Crystal & Space group & Case & Method & Result & experimental value \\
\hline
Zr2Rh3Sn3 & P63/mcm & - & PBE & enthalpy of formation -0.59 eV per atom & - \\
Ag$_{3}$Mg$_{4}$Tl & No. 229 & - & RPBE & electronic DOS in a window of about ±0.4 eV centered on the Fermi energy 0.291 states/eV per atom; G$_{VRH}$ 20.65 GPa; aggregate Young's modulus Y (VRH) 54.41 GPa; highest zone-center phonon frequency of the computed cell 261.7 cm^-1; MgTl–MgAg mixing energy (Pm$\bar{3}$m endmembers as reference) 34.07 meV per atom; ν$_{H}$ 0.317 & - \\
Ca$_{3}$O$_{6}$W & No. 146 & - & r2SCAN & mass per unit volume 4.99 g/cc; formation energy with respect to competing phases 30 meV per atom; atomization energy per atom 6.16 eV per atom & - \\
tetragonal C$_{2}$Y & - & P = 6 GPa & SevenNet-0 (machine-learned potential) & atomic volume 13.4 A^3/atom & C2Y (I4/mmm) at ambient pressure: volume = 13.95 Å³/atom (diffraction) \\